formula & symmetry & functional & ΔHf [eV atom⁻¹] & experimental value \\
\hline
ε-InSe & - & rVV10 & -0.48 & InSe (R3m): formation enthalpy = -0.611 eV per atom (at 298 K) \\
monoclinic PdPtSi2 & P21/m & DFT-r2SCAN & -0.61 & - \\